In experiments on unstrained BP (F-43m), the volume is 11.77 Å³/atom (diffraction). When c-boron phosphide (+1.2% strain applied along the [111] axis) is calculated with GGA-PBEsol, the average volume per atom is 11.7 Å³ per atom.
When AlB2-type niobium diboride (P6/mmm) is calculated with r2SCAN meta-GGA, the average volume per atom is 9.2 Å³ per atom.
As measured, KMnVO4 (P21/c) has a volume of 14.10 Å³/atom (293 K, diffraction). When KMnVO$_{4}$ (I$\bar{4}$) is calculated with r²SCAN+U, the average volume per atom is 18.7 Å³ per atom.
When YLiGe (P63mc) is calculated with GGA-PBEsol, the average volume per atom is 19.4 Å³ per atom.
When Ge2O (P-3m1) is calculated with r2SCAN meta-GGA (remark: doubtful: it relaxed to a cell whose proportions differ from the given one's by over 8%), the average volume per atom is 15.0 Å³ per atom.
We ran r²SCAN+rVV10 on Bi(BF$_{4}$)F$_{2}$ (P2$_{1}$) and found that its average volume per atom is 12.7 Å³ per atom.
When CuS (P63/mmc) is measured, the volume is 17.01 Å³/atom (diffraction). We ran r2SCAN meta-GGA on copper(II) sulfide (P$\bar{3}$m1) and found that its average volume per atom is 16.8 Å³ per atom.
When Rb$_{3}$KI$_{4}$ (Pm$\bar{3}$m) is calculated with r²SCAN+rVV10, the average volume per atom is 47.4 Å³ per atom.